Calculated properties

1. Ba2YCu2F11 in P3_2: r²SCAN+U energy above the convex hull 50 meV atom⁻¹, crystallographic density Dx 5.10 g/cm³
2. BaFe2As4O14 in C2/c: HSE06 (remark: not the ground state) max. atomic spin moment ms 4.223 Bohr magnetons
3. Cs3HgBr5 in Pnma, (010) surface, top layer Cs, then Br, from the bulk band edges: HSE06 surface electron affinity χ 1.8 eV
4. CsAgO in I4/mmm, C replacing O, Δμ at the growth limit of lowest defect ΔHf: r²SCAN+rVV10 with HSE06 band edges defect formation energy at mid-gap 8.41 eV
5. YIn3S6 in P2_1/m, negative charge carriers (e⁻): r²SCAN+SOC max. power factor/τ (Seebeck magnitude ≥ 100 μV/K, T = 300 K) 4.0 ×10¹⁰ W/(m K² s)
6. Ag5AuTe4 in C2/m: r²SCAN+rVV10 volume-specific absorption cross-section σ_abs/V of a small sphere in H₂O (400–700 nm) 13 μm²/μm³, volume-specific absorption cross-section σ_abs/V of a small sphere in H₂O (700–1350 nm) 6.9 μm²/μm³
7. KLiMnO2 in C2/m: HSE06 calculated energy band gap 3.3 eV
8. Ag3TaSe4 in P-43m: r²SCAN+rVV10 avg. on-site spring constant k of Ag 71 N/m, avg. on-site spring constant k of Ta 315 N/m, avg. on-site spring constant k of Se 141 N/m
9. 1L-HfSe2/TiN(110): r²SCAN+rVV10 with HSE06 band edges (remark: this method failed a lab check: a barrier's change between two contacts, against spectra) n-type Schottky barrier height 0.147 eV, p-type Schottky barrier height 0.989 eV
10. Nb5Fe in Cmmm, using the V5Fe cell parameters: r2SCAN calculated energy band gap 0.0 eV
11. Pb5Bi17O23(PO4)5 in Cm: r2SCAN VB1–VB2 splitting 0.01 eV
12. RhIrAl4 in C2/m: r2SCAN interband ε2 averaged over 800–2500 nm 2.5
13. 3R-molybdenum(IV) selenide, (0001) biaxial strain, ε = -1.2%: r²SCAN+rVV10 V/N 20 A^3/atom
14. Al2GeO in I-42d, negative charge carriers (e⁻): r²SCAN+SOC (remark: The undoped crystal's own electrons and holes change the coefficient by 10 μV/K or more up to 10²⁰ per cm³ at 300 K, up to 10²⁰ at 600 K and up to 10²⁰ at 900 K, and the second set's often at heavier doping and lower temperature too. Those values, of which some even have their sign reversed, hang on the overlap, and on giving electrons and holes the same relaxation time. r2SCAN can close a real gap. HSE06 gives these bands no gap) Seebeck coefficient at 900 K and a carrier concentration of 1e+18 cm⁻³ 18 uV/K, Seebeck coefficient at 900 K and a carrier concentration of 1e+19 cm⁻³ 17 uV/K, Seebeck coefficient at 900 K and a carrier concentration of 1e+20 cm⁻³ 8 uV/K, Seebeck coefficient at 900 K and a carrier concentration of 1e+21 cm⁻³ -45 uV/K
15. SnTeS4 in P2/m, 119Sn Mössbauer spectrum: r²SCAN+rVV10 δIS (Sn, rel. to CaSnO3 or SnO2) 1.11 mm/s, quadrupole splitting (QS) at the Sn site -0.10 mm/s, main component Vzz of the EFG tensor at Sn 1.22 ×10²¹ V/m², (Vxx − Vyy)/Vzz at the Sn site 0.39
16. iron ditelluride (FeTe2) in Pa-3, (100) surface, top layer Te, then Fe: r2SCAN work function 4.6 eV
17. calcium difluoride (CaF2) in Pnma, O replacing F, multiplicity 4, Wyckoff letter c, fractional position 0.48, 0.25, 0.84: DD-RSH-CAM (+2/+1) level relative to the valence band maximum 3.12 eV, (+2/+1) level's depth below the conduction band minimum 10.51 eV, (+1/0) level relative to the valence band maximum 4.03 eV, (+1/0) level's depth below the conduction band minimum 9.60 eV, (0/-1) level relative to the valence band maximum 7.41 eV, (0/-1) level's depth below the conduction band minimum 6.21 eV
18. Sm2Cu(SO4)2(TeO3)2 in P-1: r²SCAN shifted to the HSE06 gap refractive index at 35° from [001] at a wavelength of 589 nm 1.74, refractive index for 589 nm light polarised at an angle of 57° to the b-axis 1.81, refractive index at 589 nm in a direction 11° from the a axis 1.83
19. FeGa3 in P42/mnm, Ga vacancy, site 4c at 0 0.5 0, in the growth that favours it most: r²SCAN with HSE06 band edges defect formation energy at mid-gap 1.69 eV
20. TmCd3 in Cmcm: r2SCAN optical reflectivity R at 450 nm 55 %, optical reflectivity R at 550 nm 59 %, optical reflectivity R at 633 nm 61 %, optical reflectivity R at 650 nm 62 %
21. α-PbO2-type SnO2 in Pbcn: r2SCAN shear modulus G 91.4 GPa, elastic modulus (E) 238 GPa, Poisson's ratio 0.30, crystallographic density Dx 7.03 g/cm³, K 200 GPa, Ranganathan–Ostoja-Starzewski anisotropy index 0.43 [lab value: bulk modulus = 208 GPa (powder, X-ray diffraction in a diamond anvil cell); SnO2 (P42/mnm): shear modulus = 98 GPa (polycrystal, ultrasonic), Young's modulus = 263 GPa (298 K), Poisson's ratio = 0.29 (298 K); SnO2 (cassiterite, tetragonal, P42/mnm): density = 6.992 g/cm³ (X-ray)]
22. BaVNiAs2 in I-4m2, moments aligned ↑↑↓: r2SCAN net spin moment 0.1 Bohr magnetons per atom
23. Ho5Tm3Ir2In2 in F-43m: r2SCAN (remark: 4f levels left out) calculated energy band gap 0.0 eV
24. NaCl-type erbium monophosphide, (110) surface, top layer a half layer of ErP, then ErP: r2SCAN surface energy γ 1.3 J/m2
25. Ba2Pd4CuGa3 in P-4m2: r2SCAN real part of the dielectric function at 633 nm -6.9, imaginary permittivity ε″ at 633 nm 14
26. Fr2Tl3InCl6 in Amm2: r2SCAN formation energy -1.4 eV/atom
27. CrTi(PO4)3 in P1: r²SCAN+U magnetization 0.053 T
28. hexagonal perovskite Ba5Ta4O15: r2SCAN αV/3 at 100 K 7.3 10⁻⁶/K, αV/3 at 200 K 9.7 10⁻⁶/K, αV/3 at room temperature 10.8 10⁻⁶/K, αV/3 at 400 K 11.3 10⁻⁶/K, αV/3 at 500 K 11.6 10⁻⁶/K, αV/3 at 700 K 11.9 10⁻⁶/K
29. C11H8CdClN3S in P-1: r²SCAN+rVV10 V/N 12 A^3/atom
30. Au3SnSb2 in I4/mmm, (001) surface, top layer Au, then Sb: r2SCAN work function 4.5 eV
31. SrCaRh2Zn in Imm2: r2SCAN unscreened Drude plasma energy 3.64 eV, smallest principal value of unscreened ħω_p 2.87 eV, lowest plasmon excitation energy 8.92 eV, LSPR quality factor −ε′/ε″ (λ = 633 nm) 0.01, solar energy absorption of an opaque layer 47 %, visible light transmittance of a 10 nm film 34 %
32. Ba2CrZrO6 in I4/mmm: r²SCAN+U energy above the convex hull 46 meV atom⁻¹, crystallographic density Dx 6.40 g/cm³